First-principles data

We ran PBEsol on tetragonal SrMgAsBr [P4/nmm, #129] and found that its lowest optical phonon at the zone centre (negative if imaginary) is 37.99 cm⁻¹, its mean electronic relative permittivity is 7.435, its long-wavelength refractive index (mean over directions) is 2.727 and its birefringence (extraordinary less ordinary index) is -0.352.

When LiHgSBr [P3m1] is calculated with PBEsol, the lowest optical phonon at the zone centre (negative if imaginary) is 36.91 cm⁻¹.

When tetragonal TiTa2W5 [I4/mmm, #139] is calculated with PBEsol, the lowest optical phonon at the zone centre (negative if imaginary) is 135.3 cm⁻¹, the resistivity from phonons at 300 K (in the basal plane) is 7.633 μΩ cm, the resistivity from phonons at 300 K (along c) is 7.268 μΩ cm, the electron-phonon coupling constant λ is 0.400 and the electrons' mean free path at 300 K is 10.11 nm.

When tetragonal PtCu4 [I4/m, #87] is calculated with PET-OMat-S (machine-learned potential), the lowest optical phonon at the zone centre (negative if imaginary) is 127.3 cm⁻¹.

When La2PtPdP2 [P-6m2] (+2% biaxial strain in the (0001) plane) is calculated with r2SCAN, the lowest optical phonon at the zone centre (negative if imaginary) is 69.49 cm⁻¹.

We ran r2SCAN on ordered chalcopyrite ZnSnP2 (-1.5% uniaxial strain along [110]) and found that its lowest optical phonon at the zone centre (negative if imaginary) is 85.52 cm⁻¹, its mean lattice thermal conductivity at 300 K is 39.16 W/(m K), its lattice thermal conductivity across the c axis at 300 K is 38.34 W/(m K), its lattice thermal conductivity along the c axis at 300 K is 40.80 W/(m K) and its mean lattice thermal conductivity at 300 K with a single isotope of each element is 45.25 W/(m K). When unstrained ZnSnP2 (I-42d) is measured, the thermal conductivity is 4.2 W/(m K) (polycrystal, 300 K, flash thermal diffusivity).

When cubic TiCo2Ga [Fm-3m, #225] (+3% biaxial strain in the (001) plane) is calculated with PBEsol, the lowest optical phonon at the zone centre (negative if imaginary) is 195.7 cm⁻¹.

We ran PBEsol on rhombohedral InGeSb2 [R-3m, #166] and found that its lowest optical phonon at the zone centre (negative if imaginary) is 91.08 cm⁻¹.

When tetragonal NaAg4Br5 [I4/mmm, #139] is calculated with r2SCAN, the lowest optical phonon at the zone centre (negative if imaginary) is 21.44 cm⁻¹, the mean electronic relative permittivity is 4.652, the long-wavelength refractive index (mean over directions) is 2.157 and the birefringence (extraordinary less ordinary index) is -0.025.

We ran r2SCAN on monoclinic BeCdSn2SbAs3 [Cm, #8] (-3.6% biaxial strain in the (001) plane, other dimensions held) and found that its lowest optical phonon at the zone centre (negative if imaginary) is 47.24 cm⁻¹.

When tetragonal LaPO4 [I4_1/a, #88] is calculated with HSE06, the lowest optical phonon at the zone centre (negative if imaginary) is 102.0 cm⁻¹.

We ran HSE06 on tetragonal KCd2InSe4 [I-42m, #121] (+3% biaxial strain in the (001) plane, other dimensions held) (remark: doubtful: it relaxed to a cell whose proportions differ from the given one's by over 8%) and found that its lowest optical phonon at the zone centre (negative if imaginary) is 48.01 cm⁻¹.